Calculated properties

Crystal	Symmetry	Case	observed	Theory	Result
trigonal Ru$_2$RhAl$_3$	P$\bar{3}$m1	-	-	PET-OMAD-S (machine-learned potential)	Voigt–Reuss–Hill shear modulus 108.9 GPa; VRH Young's modulus 276.6 GPa; highest phonon frequency at q = 0 for the cell used in the calculation 334.0 cm^-1; mixing enthalpy with respect to Pm$\bar{3}$m RuAl and Pm$\bar{3}$m RhAl -30.32 meV per atom; ν$_{VRH}$ 0.270; longitudinal wave velocity of the polycrystalline aggregate 6.508 km s⁻¹
chalcopyrite CuAlTe$_2$	-	-	-	PET-OMAD-S (machine-learned potential)	Voigt–Reuss–Hill shear modulus 21.22 GPa; VRH Young's modulus 56.56 GPa; C$_{11}$ 73.21 GPa; C$_{12}$ 47.24 GPa; C$_{13}$ 48.00 GPa; C$_{33}$ 73.66 GPa
zinc-blende InP	-	-1% biaxial strain in the (001) plane	unstrained InP (F-43m): shear modulus 34 GPa, Young's modulus 86 GPa, Poisson's ratio 0.292 (isotropic average of measured elastic constants)	DFT (PBEsol)	Voigt–Reuss–Hill shear modulus 31.97 GPa; VRH Young's modulus 83.13 GPa; elastic strain energy 1.435 meV per atom; mean in-plane stress (negative in compression) -0.914 GPa; ν$_{VRH}$ 0.300
wurtzite AlN	P63mc	-	shear modulus 131 GPa, Young's modulus 300 GPa (ceramic, 95% purity, zero open porosity), C11 410 GPa (wurtzite, 300 K), C12 140 GPa (wurtzite, 300 K), C13 100 GPa (wurtzite, 300 K)	DFT-LDA	Voigt–Reuss–Hill shear modulus 128.2 GPa; VRH Young's modulus 317.7 GPa; C$_{11}$ 393.9 GPa; C$_{12}$ 133.1 GPa; C$_{13}$ 102.5 GPa
tetragonal TaNb	P4/nmm	-	-	PET-OMAD-S (machine-learned potential)	Voigt–Reuss–Hill shear modulus 22.23 GPa; VRH Young's modulus 63.75 GPa; C$_{11}$ 194.5 GPa; C$_{12}$ 143.2 GPa; C$_{13}$ 143.9 GPa; C$_{33}$ 197.1 GPa
rhombohedral CaCN$_2$	R$\bar{3}$m	-	-	BLYP	Voigt–Reuss–Hill shear modulus 23.01 GPa; VRH Young's modulus 62.11 GPa; C$_{11}$ 98.26 GPa; C$_{12}$ 33.43 GPa; C$_{13}$ 49.24 GPa
ScNi	Pm-3m	at 12 GPa	-	PET-OMAD-S (machine-learned potential)	Voigt–Reuss–Hill shear modulus 54.88 GPa; VRH Young's modulus 147.5 GPa; C$_{11}$ 208.6 GPa; C$_{12}$ 132.2 GPa; C$_{44}$ 69.94 GPa; ν$_{VRH}$ 0.344
trigonal BeZn$_2$S$_3$	P3m1	-	-	PET-OMat-S+D3(BJ) (machine-learned potential)	Voigt–Reuss–Hill shear modulus 38.75 GPa; VRH Young's modulus 100.4 GPa; C$_{11}$ 137.7 GPa; C$_{12}$ 52.90 GPa; C$_{13}$ 47.26 GPa; C$_{33}$ 165.8 GPa
rhombohedral CdSnF$_6$	R$\bar{3}$	-	-	DFT (PBEsol)	Voigt–Reuss–Hill shear modulus 14.66 GPa; VRH Young's modulus 32.95 GPa; C$_{11}$ 28.92 GPa; C$_{12}$ -4.89 GPa; C$_{13}$ 16.29 GPa
scheelite-type CaMoO$_4$	I4$_1$/a	-	shear modulus 40 GPa, Young's modulus 103 GPa, C11 144 GPa (single crystal, 293 K), C12 66.4 GPa (tetragonal, single crystal, 298 K), C13 46.6 GPa (tetragonal, single crystal, 298 K)	DFT (PBEsol)	Voigt–Reuss–Hill shear modulus 36.58 GPa; VRH Young's modulus 95.56 GPa; C$_{11}$ 144.6 GPa; C$_{12}$ 65.54 GPa; C$_{13}$ 49.20 GPa
antifluorite Na$_2$S	-	+2% biaxial strain in the (001) plane	-	DFT (PBEsol)	Voigt–Reuss–Hill shear modulus 17.64 GPa; VRH Young's modulus 43.24 GPa; elastic strain energy 3.090 meV per atom; mean in-plane stress (negative in compression) 1.191 GPa; ν$_{VRH}$ 0.226
hexagonal AlWRuC	P$\bar{6}$m2	-	-	PET-MAD-S 1.6 (machine-learned potential)	Voigt–Reuss–Hill shear modulus 104.0 GPa; VRH Young's modulus 273.1 GPa; C$_{11}$ 394.5 GPa; C$_{12}$ 108.1 GPa; C$_{13}$ 183.3 GPa; C$_{33}$ 487.3 GPa